First-principles data

[r²SCAN+SOC] SrAg2GeSe2S2 (C2), electron transport (remark: The undoped crystal's own electrons and holes change the coefficient by 10 μV/K or more up to 10¹⁸ per cm³ at 900 K, and the second set's often at heavier doping and lower temperature too. Those values hang on the gap, and on giving electrons and holes the same relaxation time. r2SCAN usually makes a gap too narrow. HSE06 gives these bands a gap of 1.09 eV): maximum power factor divided by relaxation time at room temperature = 6.5 ×10¹⁰ W/(m K² s), maximum power factor divided by relaxation time at 600 K = 18 ×10¹⁰ W/(m K² s), maximum power factor divided by relaxation time at 900 K = 30 ×10¹⁰ W/(m K² s)
[r2SCAN] AuAlS2 (R-3m), T = 300 K: median mean free path of heat-carrying phonons = 62 nm, median group velocity of heat-carrying phonons = 3.3 km/s, median heat-carrier lifetime = 17 ps
[r²SCAN+rVV10] cubic RbF(100)/tetragonal Bi2OS2(001): interfacial work of separation = 0.360 J/m2, minimum interfacial distance = 3.29 Å, dipole potential step across the interface = -1.59 eV
[r2SCAN] ScZr3Sb2 (I4mm), at 300 K: median mean free path of heat-carrying phonons = 27 nm, median group velocity of heat-carrying phonons = 2.5 km/s, median heat-carrier lifetime = 10 ps
[r²SCAN+U shifted to the HSE06 gap] KCe2Cl6 (C2/c): refractive index at 589 nm for light polarized along c = 0.98, refractive index n for 589 nm light polarised nearly perpendicular to (010) = 1.58, refractive index at 589 nm normal to the bc plane = 1.69
[r2SCAN] Ba2P7Cl (P21/m): bulk modulus K = 30 GPa
[r²SCAN+rVV10 with HSE06 band edges] P42/nmc HfO2(001) on R-3c InBO3(10-14): valence band lineup (HfO2 measured from InBO3) = -0.607 eV, conduction band lineup (HfO2 measured from InBO3) = 0.938 eV
[r²SCAN+U and HSE06] ZrVSi2O7 (C2): C46 = 19.9 GPa
[TM] HfTiPd2Ni2Al2 (P-4m2), (1+1) SL: density of states within about 0.4 eV of the Fermi energy = 0.664 states/eV per atom
[PET-MAD-S 1.6 (machine-learned potential)] MoTi3CN (Amm2): minimum optical phonon frequency ω_min at the Γ point (imaginary modes negative) = 121.5 1/cm
[r²SCAN+U] Nd3FeO6 (Cmc21): shear modulus = 55.1 GPa, Young's modulus E = 146 GPa, Poisson coefficient = 0.32, ρ = 6.46 g/cc, modulus of hydrostatic compression = 135 GPa, universal elastic anisotropy index = 0.29
[r2SCAN] Ca7Pd4Sn13 (P4/m): density of states at the Fermi energy = 0.39 per eV per atom
[r²SCAN+rVV10] GeS2F12 (Pnnm): electron effective mass along the c axis = 2.0 mₑ, electron effective mass along b = 2.4 mₑ, electron effective mass along the a axis = 40 mₑ
[r2SCAN] IrRhCoNi (R3m), (11-20) surface, 7.9 Å film: density of states within about 0.2 eV of the Fermi energy = 1.122 states/eV per atom, spin polarization near the Fermi level = -15.23 %, maximum local spin moment = 2.244 Bohr magnetons
[r2SCAN] Sr2YBiO6 (C2/m): yttrium 4d occupation number per atom = 1.3, yttrium 4d band centre (filled states only, valence band top at zero) = -2.00 eV, bismuth 6s occupation number per atom = 1.0, bismuth 6s band centre (filled states only, valence band top at zero) = -8.05 eV, bismuth 6p occupation number per atom = 1.1, bismuth 6p band centre (filled states only, valence band top at zero) = -3.48 eV
[r²SCAN with HSE06 band edges] berlinite (AlPO4) (P3121), substitutional Be on the Al site (Be_Al), defect formation energy minimized over growth conditions (remark: further charges may be stable): defect formation energy at mid-gap = -0.01 eV
[r²SCAN shifted to the HSE06 gap] SrPdRhO6 (P312): computed energy difference ΔE (absorption onset minus band gap) = 0.23 eV, absorption threshold for vertical transitions at α = 10 μm⁻¹ = 1.44 eV, absorption coefficient at 589 nm from direct transitions = 18 per μm, η_max of an ideal 0.5 μm thick solar cell (direct transitions only) = 25.1 %
[r2SCAN] Ca3WO5Cl2 (Pnma): distance between the nearest tungsten and oxygen atoms = 1.74 Å, distance between the nearest calcium and oxygen atoms = 2.29 Å, distance between the nearest calcium and chlorine atoms = 2.71 Å
[r2SCAN] Ba2Bi2O7 (Imma), T = 300 K: lattice component of thermal conductivity (κl) = 2.9 W/m-K, phonon thermal conductivity of the isotopically pure crystal = 2.9 W/m-K, κ_lat (grain size 100 nm) = 2.0 W/m-K, phonon thermal diffusivity = 1.4 mm²/s, CV = 2.12 MJ/(m³ K), heat-capacity-weighted anharmonic linewidth-to-frequency ratio in percent = 3.3
[r²SCAN+rVV10] La6Ge2PSe3 (C2/m): bare Drude plasma energy = 2.73 eV, smallest principal value of unscreened ħω_p = 2.60 eV, lowest plasmon energy = 11.84 eV, opaque-surface solar absorptance α_sol = 67 %, daylight transmission at 10 nm thickness = 53 %, hyperbolic window width = 0.00 eV
[RPBE] Ba3Ta2Se9 (P21/c) (remark: it relaxed far from the starting structure): computed minimum direct band gap = 1.68 eV; vs experiment: band gap 1.6 eV (monoclinic Ba3TM2Se9 type, powder, 298 K, UV-vis diffuse reflectance)
[r²SCAN+rVV10] Bi2TeI (R-3m): E_hull = 20 meV atom⁻¹, cohesive energy = 2.55 eV per atom, ρ = 7.32 g/cc, DFT+SOC formation energy = -0.247 eV per atom
[r²SCAN shifted to the HSE06 gap] Li8ZrO6 (R-3): refractive index at 589 nm (E ⊥ c) = 1.77, refractive index at 589 nm for light polarized along c = 1.80
[r2SCAN] YZrO3 (C2): C44 = 72.9 GPa, C55 = 85.3 GPa, C66 = 83.2 GPa, C15 = 1.9 GPa, C25 = 1.9 GPa, C35 = 0.4 GPa
[PBEsol] Sr4As2ClBr (P-1): atomic volume = 31 Å3/atom
[HSE06] cubic BAs (F-43m), substitutional C on the As site (C_As): (0/-) thermodynamic transition level above the valence band edge = 0.07 eV, (0/-) thermodynamic transition level below the conduction band edge = 1.76 eV
[PBEsol] BaTeS3 (Pnma), Sr substituting for Ba, 1 in 8: substitution energy E_sub = 0.4 eV
[r2SCAN] MgPd4Ag4 (I4/mmm): palladium 4d occupation number per atom = 9.5, barycentre of the filled part of the Pd 4d band referenced to the Fermi energy = -2.18 eV, silver 4d occupation number per atom = 9.9, barycentre of the filled part of the Ag 4d band referenced to the Fermi energy = -4.68 eV
[r2SCAN] Ni2Co3O9 (P-1): magnetic moment per atom = 0.1 μB/atom
[PET-OMAD-S (machine-learned potential)] rhombohedral BaBiO3 (R-3), +3.38% shear, axes [1-100] and [0001] (remark: doubtful: the cells may differ in a second way, such as a distortion that only some of them made, so their differences needn't come from the stated change; without LO-TO splitting): highest Γ-point phonon frequency = 490 1/cm; vs experiment: unstrained BaBiO3 (monoclinic distorted perovskite, C2/m): highest zone-centre phonon 570 cm⁻¹ (Raman scattering)
[r2SCAN] Ca3Y5 (P4/mmm): L* (CIELAB colour) = 79, CIE a* = 1, CIE 1976 b* coordinate = 5, chroma C* = 5
[HSE06] Cs2PdAt2Cl4 (I4/mmm): computed minimum direct band gap = 1.55 eV, computed SOC-corrected band gap = 0.85 eV, computed smallest direct gap including spin–orbit coupling (SOC) = 1.20 eV